Calculated properties

[PET-OMAD-S (machine-learned potential)] rhombohedral I1 P1 Sr2 (R-3m): min. optical phonon freq. at Γ (imag. as negative) = 59.19 cm^-1, isotropically averaged linear thermal expansion coefficient (TEC) at 300 K = 21.70 10⁻⁶/K, linear thermal expansivity normal to the c-axis at 300 K = 12.52 10⁻⁶/K, linear thermal expansion coefficient parallel to the c axis at 300 K = 40.08 10⁻⁶/K, Grüneisen parameter at 300 K = 1.581, Cp (300 K) = 99.28 J/(mol K)
[PET-OMAD-S (machine-learned potential)] body-centered cubic Nb: isotropically averaged linear thermal expansion coefficient (TEC) at 300 K = 8.370 10⁻⁶/K, Grüneisen parameter at 300 K = 1.629, Cp (300 K) = 24.31 J/(mol K), entropy at 298.15 K = 37.39 J/(mol K); vs measured: linear thermal expansion coefficient = 7.3 10⁻⁶/K (273 to 373 K), Grüneisen parameter = 1.59 (bcc), heat capacity = 5.95 cal/(mol K) (A2, 298 K), standard entropy = 36.4 J/(mol K) (298.15 K, evaluated compilation)
[PET-OMAD, quasi-harmonic to first order, at constant pressure (on a structure that the potential relaxed and DFT didn't)] cubic Ca1 Pb3 Te4 (Pm-3m): Cp at 300 K (MLIP) = 202.4 J/(mol K)
[r²SCAN+rVV10, harmonic, at constant volume] orthorhombic S3 Sc2 (Immm): isochoric heat capacity at 298 K from r2SCAN harmonic lattice dynamics = 111.5 J/(mol K)